Calculated properties

Formula; Space group; Case; Functional; Remark; Result; lab value
Ag3PY; #99; -; rSCAN; -; density of states within about 0.2 eV of the Fermi level 0.352 states/eV per atom; -
CaMn2Sb2; P-3m1; -; HSE06; -; theoretical band gap 0.87 eV; -
As3ScSe6; #15; -; r²SCAN+rVV10; -; "density 4.85 g/cm³; energy above competing phases 6 meV/atom; cohesive energy 3.55 eV/atom"; -
Br5PSr4; #12; -; r²SCAN+rVV10; -; distance to the next valence band 0.28 eV; -
Cu6La2P3; #189; -; r2SCAN; -; "field gradient Vzz (La) -0.92 ×10²¹ V/m²; field gradient's asymmetry (La) 0.00; quadrupole coupling size (La) 4.58 MHz; highest NQR line (La) 0.981 MHz; field gradient Vzz (P) 2.97 ×10²¹ V/m²; field gradient's asymmetry (P) 0.20"; -
NiSn2Sr; #62; -; r2SCAN; -; "plasma frequency 3.56 eV; rms Fermi velocity 5.57 ×10⁵ m/s; resistivity times mean free path 22.6 ×10⁻¹⁶ Ω m²; lowest plasma frequency 2.71 eV; highest plasma frequency 4.71 eV; resistivity times mean free path along best axis 13.1 ×10⁻¹⁶ Ω m²"; -
N2Pa2Sb; #139; -; HSE06; -; theoretical band gap 0.00 eV; -
Ag4P2S7; #15; neutral vacancy on the P sublattice, P-rich; r2SCAN; -; "unrelaxed formation energy 6.27 eV; change of net moment 1 μB"; -
F2Mn2OSe2Sr2; #139; S-on-Se substitution, 1 in 8; r2SCAN; -; "theoretical widest gap near the Fermi level 1.419 eV; theoretical gap between filled and empty levels 1.419 eV"; -
Ca3GaZn2; #123; +1% biaxial strain in the (100) plane, other dimensions held; r²SCAN+SOC; -; theoretical band gap 0.00 eV; -
InGaAlSb3; P3m1; -; HSE06; -; theoretical band gap 0.54 eV; -
BaP4Pd2; #139; (211) slab, terminated by PdP over P; r2SCAN; -; work function 3.90 eV; -
Cl5CsPb2; #71; neutral vacancy on the Cl sublattice (4-fold site), 32-atom cell; HSE06; -; "theoretical widest gap near the Fermi level 2.633 eV; theoretical gap between filled and empty levels 1.026 eV; net spin moment of the cell 1 μB; largest spin moment on one atom 0.164 μB"; undoped Cl5CsPb2 (tetragonal layered, I4/mcm): optical gap = 4.27 eV (optical absorption)
rhombohedral Y2C(0001) grown on face-centered cubic Au(111); -; -; r²SCAN+rVV10; -; "work of separation 3.48 J/m²; shortest distance across 2.85 Å; contact potential -1.10 eV"; -
B6P3BiSb2; P3m1; -; PBEsol; -; lowest optical phonon at the zone centre (negative if imaginary) 58.45 cm⁻¹; -
Ca2Ge4Pd3Pt; #115; -; r2SCAN; -; "nearest neighbours (Pd–Ge) 2.47 Å; nearest neighbours (Pt–Ge) 2.51 Å; nearest neighbours (Ca–Pd) 3.24 Å"; -
Pd(100) contact to monolayer PtTe2; -; -; r²SCAN+rVV10 with HSE06 band edges; this method failed a lab check: a barrier's change between two contacts, against spectra; "electron barrier 0.971 eV; hole barrier -0.32 eV"; -
hexagonal La(0001) grown on hexagonal Pm(0001); -; -; r²SCAN+rVV10; -; "work of separation 1.95 J/m²; shortest distance across 3.67 Å; contact potential 0.04 eV"; -
tin gallium zinc oxide glass (Ga/(Sn+Ga+Zn) = 0.35, Zn/(Sn+Ga+Zn) = 0.19); -; -; r²SCAN+rVV10; a learned potential made the glass; "Cahill-Pohl minimum thermal conductivity at 300 K 1.0 W/(m K); Cahill-Pohl minimum thermal conductivity at high temperature 1.2 W/(m K); longitudinal speed of sound 5.48 km/s; transverse speed of sound 2.84 km/s"; -
CmNi2Pt3; #191; -; r2SCAN; -; "electrons per atom (filled shells, Cm 6d) 2.2; band centre from the Fermi level (filled shells, Cm 6d) -3.35 eV; electrons per atom (filled shells, Cm 5f) 7.1; band centre from the Fermi level (filled shells, Cm 5f) -3.48 eV; electrons per atom (filled shells, Ni 3d) 8.8; band centre from the Fermi level (filled shells, Ni 3d) -1.58 eV"; -
TiCoGe; P-62m; -; r2SCAN; -; states at the Fermi level 0.33 per eV per atom; -
BaSbTe3; P212121; -; r²SCAN, harmonic; -; "lowest optical phonon at Γ (negative if imaginary) by r2SCAN 20 cm⁻¹; highest phonon at Γ without the LO shift by r2SCAN 160 cm⁻¹; lowest phonon among the waves that double the cell (negative if imaginary) by r2SCAN -18 cm⁻¹; most imaginary phonon (negative, or 0 if there is none) by r2SCAN -18 cm⁻¹; top of the phonon spectrum by r2SCAN 165 cm⁻¹"; -
InNiPdZn; #216; (110) slab, 10.9 Å film; HSE06; doubtful: it includes the strain energy of another functional's geometry; surface energy 1.11 J/m²; -
Hg2Nb2O7; Fd-3m; -; HSE06; -; "theoretical least direct gap 2.65 eV; theoretical band gap with spin-orbit coupling 1.99 eV; density 8.13 g/cm³; energy above competing phases 4 meV/atom"; band gap = 1.8 eV (n-type electrode)
h-BN-type magnesium oxide; -; -; HSE06; -; theoretical band gap 5.05 eV; MgO (rocksalt, Fm-3m): band gap = 7.77 eV (300 K)
Mg2TeSe; Cm; -; HSE06; -; theoretical band gap 3.01 eV; -
Ba4Fe3O10; Cmce; -; r²SCAN+U; -; "mean Bader charge (Ba) 1.60 e; mean Bader charge (Fe) 1.86 e; mean Bader charge (O) -1.20 e"; -
GeS2Se2Sr2; #11; -; r²SCAN+rVV10; -; "mean Bader charge (Sr) 1.56 e; mean Bader charge (Ge) 1.21 e; mean Bader charge (Se) -1.03 e; mean Bader charge (S) -1.13 e"; -
CaIn2O4; Fd-3m; interstitial H; r²SCAN with HSE06 band edges; -; "transition level above valence band (+1/0) 3.51 eV; transition level below conduction band (+1/0) 0.05 eV"; -
Ca3OZn; #74; -; r2SCAN; -; volume 22.1 Å³ per atom; -
CaGaSn; #194; -; r2SCAN; -; resistivity at 300 K 45.0 μΩ cm; -
Cs2PdTe2; Immm; -; PBEsol; -; "lowest optical phonon at the zone centre (negative if imaginary) 36.55 cm⁻¹; mean electronic relative permittivity 7.501; long-wavelength refractive index (mean over directions) 2.739"; -